Simulation summary

| crystal | symmetry | system | theory | remark | result | measured |
|---|---|---|---|---|---|---|
| CsAs4F13 | I-4, #82 | - | DFT (r2SCAN) | - | net magnetic moment μ 0.00 μB/atom | - |
| TaAs | P-62m | - | DFT (r2SCAN) | - | ρλ along the c-axis 36.09 10⁻¹⁶ Ω m² | - |
| Sc2MnCo3 | R-3m, #166 | transition: Curie | PBE force theorem | - | paramagnetic Curie temperature θ_p (force theorem) 920 K; force-theorem magnon bandwidth 578 meV; force-theorem spin wave stiffness coefficient 574 meV Å² | - |
| Cs2B4O7 | P-1, #2 | - | r²SCAN+rVV10 | - | ρ 3.65 g/cm^3; energy relative to competing phases 29 meV per atom; cohesive energy (E_coh) 6.16 eV atom⁻¹ | - |
| BeSb2 | P-3m1, #164 | - | PBEsol with the coupling to phonons | - | Sommerfeld constant γ 1.74 mJ/(mol K²) | - |
| Heusler Pd2MnIn | - | - | DFT (r2SCAN) | the magnetic order is undecided | highest magnetic moment on any atom 4.22 Bohr magnetons; volume magnetization μ_0M 0.80 T; absolute DOS spin polarization at E_F 18 %; energy gain of the FM state over the most stable alternative spin configuration 2 meV per magnetic atom | ordered moment = 4.3 μB (powder, for Mn, neutron diffraction) |
| Li4GeO4 | P-1, #2 | under biaxial strain of +2% in the (001) plane, other dimensions fixed | DFT (PBEsol) | - | average nearest-neighbour interatomic distance 1.861 angstrom; shortest bond length from Ge to its first coordination sphere 1.754 angstrom; distance from Ge to its farthest first-shell neighbor 1.797 angstrom | - |
| LuCuO2 | P63/mmc, #194 | - | DFT (r2SCAN) | - | net magnetic moment μ 0.00 μB/atom | - |